crystal  symmetry  case  method  formation energy [eV/atom]  observed
RbLiCdSe2  I-4m2, No. 119  -  r2SCAN+rVV10  -1.21  -
LaMo6Se4S4  P1, No. 1  -  r2SCAN meta-GGA  -1.01  -
Y2Cu3Zn2  C2/m, No. 12  -  r2SCAN meta-GGA  -0.26  -
full-Heusler Co2FeGa  -  -  r2SCAN meta-GGA  -0.25  formation enthalpy = -103.2 kJ/mol, or -0.2674 eV/atom (powder, 298 K, high-temperature direct synthesis calorimetry)
nitrogen(III) fluoride  P6_3, No. 173  -  r2SCAN+rVV10  -0.57  -
CaPbCu2F8  I-4, No. 82  -  r2SCAN+U  -2.59  -
NaSbTe2  R-3m  -  r2SCAN+rVV10  -0.54  -
Ba3Sn2Ge2  Immm, No. 71  -  r2SCAN meta-GGA  -0.68  -
La6Fe2Zn  Immm, No. 71  -  r2SCAN meta-GGA  0.02  -
Sr4IrO6  R-3c, No. 167  -  r2SCAN meta-GGA  -2.50  -
ZnPt2O5  Pnma, No. 62  -  HSE06 hybrid DFT  -0.72  -
Li2MoO3(TeO3)  P2_1/c, No. 14  -  BLYP  -1.90  -
Y2PtSi  Amm2  -  GGA-PBEsol  -1.06  -
Cu6Sn  C2/m  -  r2SCAN meta-GGA  0.02  -
CsNa2AgO2  I4/mmm, No. 139  -  r2SCAN meta-GGA  -1.11  -
BaCu2In3  P6/mmm  -  r2SCAN meta-GGA  -0.27  -
InAl2BP4  P3m1, No. 156  -  GGA-PBEsol  -0.18  -
CuMnNbS4  Imma, No. 74  -  r2SCAN meta-GGA  -0.92  -
La6SbTe3S2  C2/m, No. 12  -  r2SCAN+rVV10  -1.98  -
Ti2.5V2.5Se4  I4/m, No. 87  substitutionally disordered alloy  r2SCAN meta-GGA  -1.00  -
AlTaWO7  C2, No. 5  NM calculation  r2SCAN+rVV10  -2.83  -
Tl4Ta2S11  P-1, No. 2  -  rVV10  -0.60  -
silver ditungstate  P-1, No. 2  -  r2SCAN meta-GGA  -1.75  -
CrB-type scandium monosilicide  -  -  GGA-PBEsol  -0.91  -